{"formula": "BeZnSi2P4", "sg": "I-4", "xc": "r²SCAN", "remark": "signs depend on the cell's orientation", "piezoelectric coefficient e14 [C/m2]": 0.11, "piezoelectric coefficient e15 [C/m2]": -0.01, "piezoelectric coefficient e31 [C/m2]": 0.01, "piezoelectric coefficient e36 [C/m2]": 0.11}
{"formula": "Mg2Ni3Ga(10-11)", "sg": "R-3m, No. 166", "case": "Mg-terminated, with Ni beneath", "xc": "r²SCAN", "workfunction [eV]": 4.02}
{"formula": "Na3Fe(NH3)(CN)5·7H2O", "sg": "P-1, No. 2", "xc": "r²SCAN+rVV10 shifted to the HSE06 gap", "refractive index n (λ → ∞)": 1.60, "ion-clamped dielectric constant": 2.57, "index of refraction n for 589 nm light": 1.62, "Δn (long-wavelength limit)": 0.068, "Δn at 589 nm": 0.072, "Abbe number": 44}
{"formula": "VPd3Pt", "sg": "Cmcm, No. 63", "xc": "r²SCAN", "worst-axis resistivity scaling figure of merit ρ0 × λ [×10⁻¹⁶ Ω m²]": 23.4}
{"formula": "CePt3B", "sg": "P4mm, No. 99", "xc": "r²SCAN", "Im ε_inter at ħω = 0.5 eV": 33, "Im ε_inter at ħω = 0.75 eV": 25, "Im ε_inter at ħω = 1 eV": 30, "Im ε_inter at ħω = 1.25 eV": 34, "Im ε_inter at ħω = 1.5 eV": 30, "Im ε_inter at ħω = 2 eV": 32}
{"formula": "alpha-lithium zinc phosphate", "xc": "PBE", "ε(0)": 6.0}
{"formula": "ordered Hf0.75Zr0.25Se2", "sg": "P-3m1, No. 164", "case": "at 2 GPa", "xc": "r²SCAN+rVV10", "lowest optical phonon frequency at Γ (imaginary shown as negative) [1/cm]": 19.75}
{"formula": "CuPtTaO6", "sg": "P4_2nm, No. 102", "xc": "r²SCAN", "hole effective mass mh* in the (001) plane [m_0]": 2.6}
{"formula": "Ag2HgSiTe4", "sg": "I-42m", "xc": "r²SCAN+rVV10 shifted to the HSE06 gap", "theoretical absorption onset energy minus bandgap [eV]": 0.04, "photon energy hν at the 10 per micron onset of direct absorption [eV]": 1.67, "α at 589 nm (direct transitions only) [per μm]": 21, "ideal PCE at 0.5 μm absorber thickness (direct transitions only) [%]": 21.4}
{"formula": "CuNbO3", "sg": "P21/c", "observed": "CuNbO3 (C2/m): band gap 2.0 eV", "xc": "HSE06", "theoretical bandgap energy [eV]": 1.82}
{"formula": "Sr7Ge3O2", "sg": "Cmmm", "case": "(010) surface", "xc": "r²SCAN", "r2SCAN E_ads(N2, molecular) [eV]": -0.19}
{"formula": "SrCu(SeO4)2", "sg": "P-1", "xc": "r²SCAN+U", "Curie-Weiss temperature θCW [K]": 0.83}
{"formula": "SrLaAuTeSe2", "sg": "Cmcm", "xc": "r²SCAN and r²SCAN+rVV10", "largest ωLO among the polar modes [1/cm]": 189}
{"formula": "Na3Fe2Se4", "sg": "Pnma", "xc": "r²SCAN shifted to the HSE06 gap", "refractive index n (λ → ∞)": 2.36, "ion-clamped dielectric constant": 5.58, "index of refraction n for 589 nm light": 2.70, "Δn (long-wavelength limit)": 0.275, "Δn at 589 nm": 0.495, "photon energy hν at the 1 per micron onset of direct absorption [eV]": 2.37}
{"formula": "ZnSO4", "sg": "F-43m", "xc": "r²SCAN", "avg. Bader charge (Zn) [e]": 1.54, "avg. Bader charge (S) [e]": 4.20, "avg. Bader charge (O) [e]": -1.43}
{"formula": "HfOsAs", "sg": "P-62m", "case": "(10-10) surface, 22.5 Å film", "xc": "PBEsol", "remark": "doubtful: the cells may differ in a second way, such as a distortion that only some of them made, so their differences needn't come from the stated change", "nearest-neighbor distance averaged over all atoms [Å]": 2.569}